First-principles data

NiRhZnIn [F$\bar{4}$3m] | r²SCAN | volume 14.3 Å^3/atom
Au$_2$ZnSiSe$_2$Te$_2$ [C2] | r²SCAN | volume 26.4 Å^3/atom
Ca2ScNbO6 [P21/c] | r²SCAN | volume 12.2 Å^3/atom
In2GaAl2N5 [R3m], +1% uniaxial strain along [1-100] | SevenNet-0 (machine-learned potential) | volume 13.0 Å^3/atom
Ca$_3$GaAs$_3$ [Pnma] | r²SCAN | volume 24.6 Å^3/atom
V$_3$Al [P4/mmm] | r²SCAN | volume 14.2 Å^3/atom
Co0.492Rh0.508 [Fm-3m], random alloy | r²SCAN | volume 12.7 Å^3/atom
Nb$_7$Ir$_6$ [R$\bar{3}$m] | r²SCAN | volume 16.5 Å^3/atom
Fe2O(CO3)2 [P321] | r2SCAN+U | volume 17.9 Å^3/atom
LaYFe$_2$CGe$_2$ [Cm], +0.5% [100] uniaxial strain | r²SCAN | volume 17.2 Å^3/atom
Cd$_2$Mg$_2$SSe$_3$ [Amm2] | PET-MAD-S 1.6 (machine-learned potential) | volume 26.6 Å^3/atom
Y$_3$Ni$_4$Ga$_4$ [I$\bar{4}$3m] | r²SCAN | volume 17.5 Å^3/atom
CaSc$_2$Ga$_6$ [Immm] | r²SCAN | volume 20.3 Å^3/atom
K2NiSe2 [Immm] | r²SCAN | volume 25.6 Å^3/atom
Cd$_3$GeBr$_8$ [R$\bar{3}$m] | r2SCAN+rVV10 | volume 28.9 Å^3/atom
MoNi$_2$ [P6/mmm] | LAK | volume 12.6 Å^3/atom
BaAgP [P$\bar{6}$m2], -4.5% [0001] uniaxial strain | GGA-PBEsol | volume 24.4 Å^3/atom; vs measured: unstrained BaAgP (P63/mmc): volume 25.76 Å³/atom (diffraction)
Na$_4$WO$_5$ [P$\bar{1}$] | r²SCAN | volume 11.9 Å^3/atom
SrAg$_2$Se$_2$ [P$\bar{3}$m1] | r²SCAN | volume 24.8 Å^3/atom
perovskite KMgF$_3$ | r2SCAN+rVV10 | volume 12.4 Å^3/atom; vs measured: volume 12.70 Å³/atom (diffraction)
BiGa$_2$Al$_3$As$_6$ [P3m1] | r²SCAN | volume 24.7 Å^3/atom
Ca$_2$NiIrO$_6$ [P2$_1$/c] | r²SCAN | volume 11.2 Å^3/atom
Ta$_3$Co$_5$B$_2$ [P4/mbm] | r²SCAN | volume 11.5 Å^3/atom
marcasite-type NiSe2 [Pnnm] | r²SCAN | volume 18.7 Å^3/atom; vs measured: NiSe2 (Pa-3): volume 17.65 Å³/atom (diffraction)
RuRh$_2$Pt [I$\bar{4}$m2] | PET-OMAD-S (machine-learned potential) | volume 13.8 Å^3/atom
NaSeO$_2$ [P2/c] | r2SCAN+rVV10 | volume 15.2 Å^3/atom
Y$_3$Zn$_2$Ga [P4/mmm] | GGA-PBEsol | volume 21.9 Å^3/atom
InGaN2 [R-3m], -0.8% biaxial strain in the (10-10) plane | N12 | volume 10.7 Å^3/atom
ZrTiRh6 [P63/mmc] | r²SCAN | volume 14.6 Å^3/atom
ordered Si$_{0.3}$Ge$_{0.7}$ [I$\bar{4}$m2] | Tersoff (force field) | volume 21.8 Å^3/atom
RuXeF7 [P21/c] | r2SCAN+rVV10 | volume 16.3 Å^3/atom
ordered GaSe$_{0.75}$S$_{0.25}$ [P6$_3$mc], +1.2% [1$\bar{1}$00] uniaxial strain | r2SCAN+D3(BJ) | volume 23.9 Å^3/atom